Simulation summary

| crystal | space group | case | measured | functional | remark | result |
|---|---|---|---|---|---|---|
| InTe | R3m | holes | - | HSE06+SOC | - | Seebeck coefficient S at T = 900 K and doping concentration 1e+18 cm⁻³ 478 μV K⁻¹; Seebeck coefficient S at T = 900 K and doping concentration 1e+19 cm⁻³ 310 μV K⁻¹; Seebeck coefficient S at T = 900 K and doping concentration 1e+20 cm⁻³ 140 μV K⁻¹ |
| Na2SO4 | Cmcm | holes | - | HSE06+SOC | - | Seebeck coefficient S at T = 600 K and doping concentration 1e+18 cm⁻³ 752 μV K⁻¹; Seebeck coefficient S at T = 600 K and doping concentration 1e+19 cm⁻³ 554 μV K⁻¹; Seebeck coefficient S at T = 600 K and doping concentration 1e+20 cm⁻³ 357 μV K⁻¹; Seebeck coefficient S at T = 600 K and doping concentration 1e+21 cm⁻³ 173 μV K⁻¹ |
| ordered Hf$_{0.5}$Zr$_{0.5}$Se$_{2}$ | C2/m | - | - | r2SCAN+rVV10 | - | Pugh's ductility index (B/G) 1.89; speed of longitudinal sound waves 3.01 km/s; transverse acoustic velocity 1.68 km/s; average elastic wave velocity v$_{m}$ 1.87 km/s; Debye characteristic temperature 188 K; lower limit of lattice thermal conductivity 0.40 W/m-K |
| C$_{2}$N$_{2}$O$_{6}$Se$_{2}$ | C2/c | - | - | rVV10 | - | heat of formation -0.19 eV atom⁻¹ |
| Mg$_{14}$InBi | P$\bar{6}$m2 | lithium substituting for magnesium (LiMg) (next to 1 Bi, 1 In and 10 Mg), 1 out of 42 | - | r2SCAN | doubtful | electronic density of states near the Fermi level (within about 0.4 eV) 0.372 states/eV per atom |
| Cs3Mn2SnBr9 | P-3m1 | - | - | HSE06 | - | calculated energy band gap 2.95 eV |
| Pt$_{4}$CuZn$_{8}$ | Pmm2 | - | - | r2SCAN | - | absorption cross section per unit volume of a small sphere in water from 400 to 700 nm 18 μm²/μm³; absorption cross section per unit volume of a small sphere in water from 700 to 1350 nm 4.8 μm²/μm³ |
| KRu(PO$_{4}$)$_{2}$ | P$\bar{1}$ | - | - | r2SCAN | - | energy above hull (E$_{hull}$) 0.0 meV/atom; cohesive energy (E$_{coh}$) 5.05 eV atom⁻¹; mass per unit volume 3.28 g/cm^3 |
| CaZn$_{2}$P$_{2}$ | P$\bar{3}$m1 | -3% equibiaxial strain in (0001) | unstrained CaZn2P2 (P-3m1): thermal conductivity = 3.3 W/(m K) (295 K, experimental lattice thermal conductivity) | PBEsol | doubtful | lattice thermal conductivity in the c direction at 300 K 5.366 W/m-K |
| Ni$_{9}$CuAl$_{2}$ | P4/mmm | - | - | r2SCAN+SOC | - | μ₀M_spin 0.34 T |
| SnS | Cmc2$_{1}$ | holes | - | r2SCAN+SOC | - | peak relaxation-time-normalized power factor at 300 K with S at least 100 μV K⁻¹ in absolute value 6.2 ×10¹⁰ W/(m K² s); peak relaxation-time-normalized power factor at 600 K with S at least 100 μV K⁻¹ in absolute value 37 ×10¹⁰ W/(m K² s) |
| Hg$_{0.4375}$Cd$_{0.5625}$S$_{0.375}$Se$_{0.625}$/InAlAs (81.25% In) heterojunction, coherently strained to (110)-oriented Zn$_{0.0625}$Cd$_{0.9375}$Se | - | - | - | HSE06+SOC | - | valence band offset E$_{v}$(first layer) − E$_{v}$(second layer) -0.545 eV; calculated E$_{g}$(first layer) 0.781 eV; calculated E$_{g}$(second layer) 0.537 eV |
| ordered InSb$_{0.5}$As$_{0.5}$(100) slab | P$\bar{4}$m2 | - | - | r2SCAN+rVV10 | - | E$_{surf}$ 0.59 J/m^2 |
| Ti4C3 | C2/m | - | - | r2SCAN | metallic, and in good metals electrons carry most of the heat | electronic thermal conductivity LσT at 300 K (Wiedemann–Franz) 25 W/m-K; Pugh's ductility index (B/G) 1.52; speed of longitudinal sound waves 9.02 km/s; transverse acoustic velocity 5.34 km/s; average elastic wave velocity v$_{m}$ 5.92 km/s; Debye characteristic temperature 780 K; lower limit of lattice thermal conductivity 2.1 W/m-K |
| ScHfRhIr | F$\bar{4}$3m | - | - | r2SCAN | - | density of states at the Fermi level 0.61 per eV per atom |
| CsLa$_{2}$AgSe$_{4}$ | Cmcm | - | - | r2SCAN+rVV10 | - | La 4f-band center vs. VBM (occupied states) -1.10 eV; per-atom electron population of the occupied Se(4p) states 4.8; Se 4p-band center vs. VBM (occupied states) -1.77 eV |
| Hf5Si3 | P63/mcm | Sn substituting for Si, 1 in 18 | - | LDA | doubtful: it includes the strain energy of another functional's geometry | substitution energy E$_{sub}$ 1.20 eV |
| ZrO$_{2}$ | Pbca | - | - | r2SCAN | - | energy relative to the P3121 phase -341.6 meV/atom |
| BaCa$_{3}$BiTe$_{2}$Br | Immm | - | - | r2SCAN | - | volume 35.6 Å^3/atom |
| SrNi$_{2}$H$_{6}$ | P6/mmm | - | - | r2SCAN | - | heat of formation -0.34 eV atom⁻¹ |
| KNa$_{2}$TlBrCl$_{3}$ | Pm | +3% equibiaxial strain in (001) | - | PBEsol | - | lowest zone-centre optic mode frequency (negative when imaginary) 45.56 cm-1 |
| LaCuAg$_{3}$Si$_{2}$ | Amm2 | - | - | r2SCAN | - | electronic density of states near the Fermi level (within about 0.2 eV) 0.313 states/eV per atom |
| AgHfPd | P4/nmm | - | - | r2SCAN | - | volume 17.9 Å^3/atom |
| VCoNiZn | P4mm | - | - | r2SCAN | - | ω$_{p}$ 3.84 eV; rms band velocity at the Fermi level 3.09 ×10⁵ m/s; λ × ρ$_{0}$ 12.1 ×10⁻¹⁶ Ω m²; smallest intraband plasma frequency 3.55 eV; ħω_p (max) 3.98 eV; ρλ product along the best axis 10.2 ×10⁻¹⁶ Ω m² |
| In5GaS6 | P21/m | - | - | r2SCAN | - | first-neighbor distance r(In–S) 2.50 angstrom; first-neighbor distance r(Ga–S) 2.80 angstrom |
| ScZrFeNi | P4mm | - | - | r2SCAN+SOC | - | μ₀M_spin 0.15 T |
| TiNi$_{3}$/3C-SiC(110) contact | - | - | - | r2SCAN with HSE06 band edges | this method failed its lab check | Φ$_{Bn}$ 0.61 eV; Φ$_{Bp}$ 1.62 eV |
| ZnBeTe2 | P-4m2 | - | - | r2SCAN and r2SCAN+rVV10 | - | highest polar longitudinal optical phonon frequency 484 cm-1 |
| BaSeO$_{3}$ | P2$_{1}$/m | - | - | r2SCAN | without LO-TO splitting | maximum zone-center phonon frequency (no LO-TO splitting) 803 cm-1 |
| Mn$_{2}$ZnAl | Fm$\bar{3}$m | - | - | r2SCAN | - | maximum on-site magnetic moment 3.53 μ_B; magnetisation μ$_{0M}$ 1.43 T; absolute DOS spin polarization at E$_{F}$ 39 %; energy gain of the FM state over the most stable alternative spin configuration 12 meV per magnetic atom |
| Rb3RhH6 | Fm-3m | at 3 GPa | - | PET-MAD-S 1.6 (machine-learned potential) | - | volume 14.8 Å^3/atom |
| Li$_{2}$CoGeS$_{4}$ | Pc | - | - | r2SCAN | - | bandgap pressure coefficient α$_{P}$ -15.0 meV/GPa; calculated change in band gap per unit volumetric strain 0.68 eV; calculated dE_g^dir/d ln V 0.47 eV; logarithmic derivative of the magnetic moment with respect to volume 0.06; bulk modulus under hydrostatic loading 45.4 GPa |